DFT results

crystal, symmetry, case, theory, result, expt.
PdBa2S, #74, -, PET-OMat-S (machine-learned potential), arithmetic mean of the Voigt and Reuss shear moduli 17.54 GPa; Young's modulus E in the Hill approximation 44.68 GPa; highest Γ-point phonon frequency of the simulation cell 182.9 cm-1; energy difference ΔE with respect to the R-3m ordered configuration -1.496 meV/atom; Hill-averaged Poisson ratio 0.274; v_L (polycrystal) 3.368 km/s, -
ordered In0.5Ga1.5NAs, #156, -, PET-OMat-S (machine-learned potential), arithmetic mean of the Voigt and Reuss shear moduli 22.33 GPa; Young's modulus E in the Hill approximation 60.82 GPa; C11 87.61 GPa; C12 54.22 GPa; C13 63.11 GPa; C33 152.6 GPa, -
Ru3VNbSi2, #160, -, PET-OMAD-S (machine-learned potential), arithmetic mean of the Voigt and Reuss shear moduli 98.82 GPa; Young's modulus E in the Hill approximation 259.1 GPa; C11 372.1 GPa; C12 161.6 GPa; C13 158.1 GPa; C33 356.9 GPa, -
NiCoCr6Nb2Ti2, #10, -, MACE-MPA-0 (machine-learned potential), arithmetic mean of the Voigt and Reuss shear moduli 72.47 GPa; Young's modulus E in the Hill approximation 192.8 GPa; Hill-averaged Poisson ratio 0.330; v_L (polycrystal) 6.259 km/s; transverse acoustic velocity v_T in polycrystalline form 3.150 km/s; Debye temperature from elastic wave velocities 442.0 K, -
CdRuBa2N, #123, at the lattice parameters of Ba2RuZnN, SevenNet-0 (machine-learned potential), arithmetic mean of the Voigt and Reuss shear moduli 17.66 GPa; Young's modulus E in the Hill approximation 47.55 GPa; C11 66.74 GPa; C12 22.49 GPa; C13 35.72 GPa; C33 209.7 GPa, -
Al4BAs5, #119, -, GFN1-xTB (tight binding), arithmetic mean of the Voigt and Reuss shear moduli 23.15 GPa; Young's modulus E in the Hill approximation 63.26 GPa; C11 132.0 GPa; C12 38.31 GPa; C13 61.35 GPa; C33 123.7 GPa, -
In3P2As, P63mc, -, PET-OMat-S (machine-learned potential), arithmetic mean of the Voigt and Reuss shear moduli 28.59 GPa; Young's modulus E in the Hill approximation 72.77 GPa; C11 93.61 GPa; C12 38.11 GPa; C13 26.68 GPa; C33 110.2 GPa, -
Al6P5As, C222, -, GFN1-xTB (tight binding), arithmetic mean of the Voigt and Reuss shear moduli 36.49 GPa; Young's modulus E in the Hill approximation 93.15 GPa; Hill-averaged Poisson ratio 0.277; Vickers hardness (empirical model) 5.509 GPa, -
Co2AlIn, P-3m1, -, MACE-MPA-0 (machine-learned potential), arithmetic mean of the Voigt and Reuss shear moduli 71.47 GPa; Young's modulus E in the Hill approximation 185.0 GPa; C11 269.8 GPa; C12 102.8 GPa; C13 87.31 GPa; C33 257.8 GPa, -
BiSn2Sr, #123, -, PET-MAD-S 1.6 (machine-learned potential), arithmetic mean of the Voigt and Reuss shear moduli 15.91 GPa; Young's modulus E in the Hill approximation 42.32 GPa; C11 56.94 GPa; C12 32.05 GPa; C13 35.32 GPa; C33 55.21 GPa, -
InMn3Cr2, #123, -, MACE-MPA-0 (machine-learned potential), arithmetic mean of the Voigt and Reuss shear moduli 74.93 GPa; Young's modulus E in the Hill approximation 182.5 GPa; C11 196.7 GPa; C12 40.93 GPa; C13 81.15 GPa; C33 169.5 GPa, -
CdCaOS, #186, at the lattice parameters of CaZnOS, PBEsol, arithmetic mean of the Voigt and Reuss shear moduli 25.69 GPa; Young's modulus E in the Hill approximation 71.84 GPa; C11 162.3 GPa; C12 101.2 GPa; C13 101.3 GPa, -
NiPt4Co3, #139, -, EAM (force field), arithmetic mean of the Voigt and Reuss shear moduli 63.49 GPa; Young's modulus E in the Hill approximation 174.4 GPa; C11 296.6 GPa; C12 199.5 GPa; C13 207.1 GPa; C33 253.4 GPa, -
ZrSiO4, I41/amd, -, r2SCAN, arithmetic mean of the Voigt and Reuss shear moduli 107.3 GPa; Young's modulus E in the Hill approximation 278.2 GPa; C11 421.5 GPa; C12 66.28 GPa; C13 154.2 GPa, "shear modulus 109.3 GPa (single crystal, 295 K, Voigt-Reuss-Hill average of measured adiabatic elastic constants), Young's modulus 165 GPa (zircon, ceramic, 298 K), C11 423.7 GPa (zircon, single crystal), C12 70.3 GPa (ultrasonic pulse superposition and phase comparison), C13 154.2 GPa (zircon, single crystal, set ii of three)"
Hf2FePdP2, P-4m2, -, PET-OMat-S (machine-learned potential), arithmetic mean of the Voigt and Reuss shear moduli 63.87 GPa; Young's modulus E in the Hill approximation 167.8 GPa; C11 250.1 GPa; C12 95.18 GPa; C13 118.7 GPa; C33 189.7 GPa, -
Mg3BeO4, #121, -, MACE-MPA-0 (machine-learned potential), arithmetic mean of the Voigt and Reuss shear moduli 61.59 GPa; Young's modulus E in the Hill approximation 159.9 GPa; C11 181.6 GPa; C12 106.9 GPa; C13 112.6 GPa; C33 163.1 GPa, -
cubic perovskite ZrBaO3, -, -, LDA, arithmetic mean of the Voigt and Reuss shear moduli 103.5 GPa; Young's modulus E in the Hill approximation 259.5 GPa; C11 351.3 GPa; C12 87.45 GPa; C44 87.94 GPa; Hill-averaged Poisson ratio 0.253, "shear modulus 103 GPa, Young's modulus 240.5 GPa (polycrystal, 96% dense, 298 K), Poisson's ratio 0.237 (polycrystal, 96% dense, 298 K)"
Rh3Hf2Y, #123, -, PET-OMAD-S (machine-learned potential), arithmetic mean of the Voigt and Reuss shear moduli 37.17 GPa; Young's modulus E in the Hill approximation 102.3 GPa; C11 174.9 GPa; C12 135.2 GPa; C13 109.5 GPa; C33 188.0 GPa, -
CuNiCaLa, #38, -, PET-OMat-S (machine-learned potential), arithmetic mean of the Voigt and Reuss shear moduli 18.53 GPa; Young's modulus E in the Hill approximation 49.00 GPa; Hill-averaged Poisson ratio 0.322; v_L (polycrystal) 3.627 km/s; transverse acoustic velocity v_T in polycrystalline form 1.858 km/s; Debye temperature from elastic wave velocities 217.0 K, -
ScYCO, #186, -, SevenNet-l3i5 (machine-learned potential), arithmetic mean of the Voigt and Reuss shear moduli 58.79 GPa; Young's modulus E in the Hill approximation 151.8 GPa; C11 192.6 GPa; C12 68.25 GPa; C13 83.22 GPa; C33 244.8 GPa, -
CrBaPO6, #149, at the lattice parameters of BaMoPO6, PBEsol, arithmetic mean of the Voigt and Reuss shear moduli 45.78 GPa; Young's modulus E in the Hill approximation 116.6 GPa; C11 212.8 GPa; C12 89.00 GPa; C13 30.75 GPa; C33 111.0 GPa, -
ordered Cd0.125Hg0.5Zn0.375S, #156, -, PET-OMat-S (machine-learned potential), arithmetic mean of the Voigt and Reuss shear moduli 20.28 GPa; Young's modulus E in the Hill approximation 54.16 GPa; C11 77.28 GPa; C12 40.75 GPa; C13 39.15 GPa; C33 105.5 GPa, -
GaCoS, #31, -, HSE06, arithmetic mean of the Voigt and Reuss shear moduli 74.20 GPa; Young's modulus E in the Hill approximation 182.9 GPa; Hill-averaged Poisson ratio 0.233; v_L (polycrystal) 5.819 km/s; transverse acoustic velocity v_T in polycrystalline form 3.434 km/s; Debye temperature from elastic wave velocities 468.5 K, -
Ag4PtPd3, #21, -, EAM (force field), arithmetic mean of the Voigt and Reuss shear moduli 43.48 GPa; Young's modulus E in the Hill approximation 119.4 GPa; highest Γ-point phonon frequency of the simulation cell 206.8 cm-1; mixing energy relative to PdAg and PtAg in the I41/amd structure 21.11 meV/atom; Hill-averaged Poisson ratio 0.373; v_L (polycrystal) 4.122 km/s, -